DFT results

Crystal; Symmetry; System; Functional; Remark; Result; observed
PtAu2F8; P-1; -; r2SCAN+rVV10; -; "mean Pt on-site force constant 831 N/m; mean Au on-site force constant 325 N/m; mean F on-site force constant 153 N/m"; -
La2Au3As3; P63/mcm; -; r2SCAN+rVV10; -; "reflectivity at 450 nm 43 %; reflectivity at 550 nm 50 %; reflectivity at 633 nm 51 %; reflectivity at 650 nm 50 %"; -
2H-MoSe2; -; -; r2SCAN+rVV10; -; volume 21 Å³ per atom; -
HgCd2Se3; Imm2; -; DFT (r2SCAN); -; "length of lattice vector a 4.354 Å; lattice parameter b 13.04 Å; lattice constant c 6.144 Å; D_calc 6.304 g/cm3; average nearest-neighbor distance 2.659 Å"; -
ordered ScSe0.5S0.5; P6_3/mmc; -; DFT (r2SCAN); -; "G-modulus 58.4 GPa; tensile modulus 146 GPa; Poisson's ratio (μ) 0.25; D_calc 4.41 g/cm3; bulk modulus of elasticity 98.5 GPa; universal anisotropy index (5G_V/GR + KV/KR − 6) 0.43"; -
Bi2Zr6Sb; P-62m; -; DFT (r2SCAN); -; "volume-normalised absorption cross-section of a small spherical particle in water over 400–700 nm 17 μm²/μm³; volume-normalised absorption cross-section of a small spherical particle in water over 700–1350 nm 3.9 μm²/μm³"; -
SnGaKS4; I-4; +0.75% biaxial strain in the (001) plane; rev-vdW-DF2; -; "strain energy 0.400 meV per atom; average in-plane normal stress (+ tensile, − compressive) 0.302 GPa"; -
GeSbTe3; R-3; -; rVV10; doubtful: differences from other cells or methods may come from unequal k-meshes, smearings or other settings; frequency of the lowest Γ-point optical mode (negative values denote imaginary frequencies) 33.69 cm⁻¹; -
NbNiPd; Pmmm; 1 + 1 superlattice; DFT (r2SCAN); -; average distance from Ni to its 12 nearest neighbors 2.708 Å; -
Zr5Sc4; I4/mmm; -; DFT (r2SCAN); -; "mean Sc Bader volume 15.1 Å³; mean Zr Bader volume 30.4 Å³"; -
Hf2PtS2Se4; Cm; +1% uniaxial strain along [001]; MACE-MPA-0+D3(BJ) (machine-learned potential); -; volume 22 Å³ per atom; -
MnCaKCl5; C2/c; -; r2SCAN+U+rVV10 shifted to the HSE06 gap; -; "static refractive index n(0) 1.63; electronic part of the relative permittivity (εel) 2.66; RI at 589 nm 1.65; birefringence in the long-wavelength limit 0.018; birefringence at 589 nm 0.020; Abbe coefficient 44"; -
Zr4SrTe8; C2/m; -; r2SCAN+rVV10; -; "average Bader charge of Sr 1.48 e; average Bader charge of Zr 1.72 e; average Bader charge of Te -1.04 e"; -
BiK2Fr4Sb; P-6m2; -; r2SCAN+rVV10; -; "hull distance 8 meV per atom; D_calc 5.14 g/cm3; E_form (SOC) -0.514 eV per atom"; -
NbPdPt; Imm2; on the lattice of NbCoPd; r2SCAN+rVV10; -; "DOS near EF (about ±0.2 eV) 0.541 states/eV per atom; ⟨vF⟩ 4.558 10⁵ m/s"; -
AlCo2Ta2Sb; I-42d; at 300 K; DFT (r2SCAN); -; "median phonon MFP for thermal transport 110 nm; κ-weighted median phonon speed 3.0 km s⁻¹; median τ of heat-carrying phonons 33 ps"; -
C16H6S6; C2/c; at 6 GPa; r2SCAN+D3(BJ)-ATM; -; volume 10 Å³ per atom; C16H6S6 (C2/c) at ambient pressure: volume = 12.73 Å³/atom (160 K, diffraction)
IrLa2O6; P2_1/c; -; DFT (r2SCAN); -; average iridium spin moment with its induced spin polarisation included 3 μ_B; -
AlFe2Ba2F11; P3_2; -; r2SCAN+U; -; "NN Al–F separation 1.74 Å; NN Fe–F separation 1.95 Å; NN Ba–F separation 2.61 Å"; -
Rb2CsSbCl6; R3; -; r2SCAN+rVV10; -; "zz component of the Cs electric-field-gradient tensor in its principal axis system 3.81 ×10²¹ V/m²; asymmetry parameter of the electric field gradient at Cs 0.00; unsigned quadrupole coupling constant (QCC) of Cs 0.316 MHz; highest Cs NQR frequency 0.068 MHz; zz component of the Sb electric-field-gradient tensor in its principal axis system -1.73 ×10²¹ V/m²; asymmetry parameter of the electric field gradient at Sb 0.00"; -
OsP4; C222_1; -; DFT (r2SCAN); -; "κL along a at 300 K (BTE, r2SCAN) 30.49 W/m·K; component of the lattice thermal conductivity tensor along b at 300 K (DFT-r2SCAN, BTE) 25.70 W/m·K; c-axis lattice thermal conductivity at 300 K from the Boltzmann transport equation with r2SCAN 23.27 W/m·K; phonon mean free path at 50% cumulative lattice thermal conductivity at 300 K (BTE, r2SCAN) 147.8 nm; lattice contribution to the thermal conductivity at 300 K (directional average, single isotope per element, r2SCAN + BTE) 26.80 W/m·K; four-phonon contribution to the total scattering rate of heat-carrying phonons at 300 K (BTE, r2SCAN) 1.5 %"; -
Mg5TiPd6; Cmmm; -; DFT (r2SCAN); -; theoretical energy gap 0.0 eV; -
HgHo (110); Pm-3m; top layer HgHo, then HgHo; DFT (r2SCAN); -; specific surface energy 1.0 J/m2; -
Nb5Si3 (101) [I4/mcm] covered by BaMoO3 (111) [Pm-3m]; -; -; r2SCAN+rVV10; -; "interface separation energy 3.54 J/m2; d_min (film–substrate) 2.03 Å; work function difference (BaMoO3 minus Nb5Si3) -0.0355 eV"; -